DFT results

LaCrAsO (P4/nmm, no. 129) by r2SCAN → unscreened plasma energy of free electrons 2.40 eV, least unscreened plasma energy over polarisations 0.34 eV, lowest plasmon 14.47 eV, sunlight absorbed by an opaque piece 67 %, daylight through a 10 nm film 62 %, width of hyperbolic range 0.30 eV
Y2PdZn (P4/mmm, no. 123) by r2SCAN → unscreened plasma energy of free electrons 5.01 eV, least unscreened plasma energy over polarisations 4.75 eV, lowest plasmon 11.62 eV, plasmonic quality −ε1/ε2 at 633 nm 0.28, sunlight absorbed by an opaque piece 42 %, daylight through a 10 nm film 44 %
palladium ditelluride (C2/m, no. 12) by r²SCAN+rVV10 → unscreened plasma energy of free electrons 3.86 eV, least unscreened plasma energy over polarisations 3.18 eV, plasmonic quality −ε1/ε2 at 633 nm 0.46, sunlight absorbed by an opaque piece 35 %, daylight through a 10 nm film 24 %, mean interband ε2 from 800 to 2500 nm 45 [measured: PdTe2 (P-3m1): plasma energy = 4.5 eV (in the basal plane, 10 K, infrared reflectivity)]
ZrRh6Ga5 (Cmmm, no. 65) by r2SCAN → unscreened plasma energy of free electrons 3.77 eV, least unscreened plasma energy over polarisations 2.78 eV, lowest plasmon 18.59 eV, sunlight absorbed by an opaque piece 48 %, daylight through a 10 nm film 25 %, width of hyperbolic range 0.00 eV
HfZrAuC (R3m, no. 160) by r2SCAN → unscreened plasma energy of free electrons 3.09 eV, least unscreened plasma energy over polarisations 2.04 eV, lowest plasmon 13.88 eV, plasmonic quality −ε1/ε2 at 633 nm 0.12, sunlight absorbed by an opaque piece 47 %, daylight through a 10 nm film 34 %
RbPtPb (C2/m, no. 12) by r2SCAN → unscreened plasma energy of free electrons 3.35 eV, least unscreened plasma energy over polarisations 1.09 eV, lowest plasmon 8.24 eV, plasmonic quality −ε1/ε2 at 633 nm 0.05, sunlight absorbed by an opaque piece 52 %
Hf4RuCu (P4/mmm) by r2SCAN → unscreened plasma energy of free electrons 4.15 eV, least unscreened plasma energy over polarisations 2.73 eV, lowest plasmon 16.76 eV, sunlight absorbed by an opaque piece 44 %, daylight through a 10 nm film 24 %, width of hyperbolic range 0.00 eV
NbRh3Ga2 (P4/mmm, no. 123) by r2SCAN → unscreened plasma energy of free electrons 5.30 eV, least unscreened plasma energy over polarisations 5.06 eV, lowest plasmon 20.86 eV, sunlight absorbed by an opaque piece 42 %, daylight through a 10 nm film 20 %, width of hyperbolic range 0.00 eV
Sr2ScO4 (I4/mmm, no. 139) by r2SCAN → unscreened plasma energy of free electrons 1.24 eV, least unscreened plasma energy over polarisations 1.16 eV, lowest plasmon 1.45 eV, width of clear window above plasmon 0.00 eV, sunlight absorbed by an opaque piece 76 %, daylight through a 10 nm film 97 %
Ni3Ir (I4/mmm, no. 139) by r2SCAN → unscreened plasma energy of free electrons 5.42 eV, least unscreened plasma energy over polarisations 4.08 eV, plasmonic quality −ε1/ε2 at 633 nm 0.49, sunlight absorbed by an opaque piece 28 %, daylight through a 10 nm film 14 %, width of hyperbolic range 0.00 eV
La2NiGe (Pnma) by r2SCAN → unscreened plasma energy of free electrons 1.64 eV, least unscreened plasma energy over polarisations 1.46 eV, lowest plasmon 12.96 eV, sunlight absorbed by an opaque piece 47 %, daylight through a 10 nm film 27 %, width of hyperbolic range 0.00 eV
Nb6NiSn2 (P-62m) by r2SCAN → unscreened plasma energy of free electrons 2.45 eV, least unscreened plasma energy over polarisations 1.83 eV, lowest plasmon 18.67 eV, sunlight absorbed by an opaque piece 42 %, daylight through a 10 nm film 20 %, width of hyperbolic range 0.00 eV
CaGa4 (I4/mmm, no. 139) by r2SCAN → unscreened plasma energy of free electrons 5.07 eV, least unscreened plasma energy over polarisations 2.93 eV, lowest plasmon 13.42 eV, sunlight absorbed by an opaque piece 37 %, daylight through a 10 nm film 13 %, width of hyperbolic range 0.28 eV
Ni2PtP (Cmcm, no. 63) by r2SCAN → unscreened plasma energy of free electrons 4.15 eV, least unscreened plasma energy over polarisations 3.47 eV, lowest plasmon 21.85 eV, plasmonic quality −ε1/ε2 at 633 nm 0.13, sunlight absorbed by an opaque piece 44 %, daylight through a 10 nm film 28 %
BaCa3Pd (Pm-3m) by r2SCAN → unscreened plasma energy of free electrons 2.79 eV, lowest plasmon 4.43 eV, width of clear window above plasmon 0.00 eV, plasmonic quality −ε1/ε2 at 633 nm 0.63, sunlight absorbed by an opaque piece 44 %, daylight through a 10 nm film 49 %
LaMg2Au4In (R-3m, no. 166) by r2SCAN → unscreened plasma energy of free electrons 4.71 eV, least unscreened plasma energy over polarisations 3.84 eV, lowest plasmon 11.19 eV, plasmonic quality −ε1/ε2 at 633 nm 0.30, sunlight absorbed by an opaque piece 32 %, daylight through a 10 nm film 20 %
MnCoNiIn (F-43m, no. 216) by r2SCAN → unscreened plasma energy of free electrons 5.93 eV, lowest plasmon 13.88 eV, plasmonic quality −ε1/ε2 at 633 nm 0.18, sunlight absorbed by an opaque piece 44 %, daylight through a 10 nm film 30 %, mean interband ε2 from 800 to 2500 nm 6.8
Ca3Zn4P2 (P-62m, no. 189) by r2SCAN → unscreened plasma energy of free electrons 2.94 eV, least unscreened plasma energy over polarisations 1.85 eV, lowest plasmon 0.92 eV, interband onset 0.92 eV, width of clear window above plasmon 0.00 eV, sunlight absorbed by an opaque piece 51 %
Sc3CuAg2 (P4/mmm, no. 123) by r2SCAN → unscreened plasma energy of free electrons 4.96 eV, least unscreened plasma energy over polarisations 4.89 eV, lowest plasmon 11.56 eV, plasmonic quality −ε1/ε2 at 633 nm 0.36, sunlight absorbed by an opaque piece 41 %, daylight through a 10 nm film 53 %
Y2IrAuAl4 (Amm2) by r2SCAN → unscreened plasma energy of free electrons 3.74 eV, least unscreened plasma energy over polarisations 2.55 eV, lowest plasmon 15.29 eV, plasmonic quality −ε1/ε2 at 633 nm 0.03, sunlight absorbed by an opaque piece 46 %, daylight through a 10 nm film 24 %
MoRh5Pt2 (Pbam, no. 55) by r2SCAN → unscreened plasma energy of free electrons 4.58 eV, least unscreened plasma energy over polarisations 4.11 eV, lowest plasmon 9.13 eV, plasmonic quality −ε1/ε2 at 633 nm 0.61, sunlight absorbed by an opaque piece 23 %, daylight through a 10 nm film 8 %
Fe3Co3Si2 (Pmmm, no. 47) by r2SCAN → unscreened plasma energy of free electrons 4.19 eV, least unscreened plasma energy over polarisations 4.07 eV, lowest plasmon 19.77 eV, sunlight absorbed by an opaque piece 44 %, daylight through a 10 nm film 19 %, width of hyperbolic range 0.00 eV
BaNiAl9 (P63/mmc, no. 194) by r2SCAN → unscreened plasma energy of free electrons 4.42 eV, least unscreened plasma energy over polarisations 4.31 eV, lowest plasmon 13.25 eV, plasmonic quality −ε1/ε2 at 633 nm 0.25, sunlight absorbed by an opaque piece 30 %, daylight through a 10 nm film 11 %
Ca4LaAg5 (P4/mmm) by r2SCAN → unscreened plasma energy of free electrons 4.57 eV, least unscreened plasma energy over polarisations 3.91 eV, lowest plasmon 10.22 eV, plasmonic quality −ε1/ε2 at 633 nm 0.68, sunlight absorbed by an opaque piece 31 %, daylight through a 10 nm film 45 %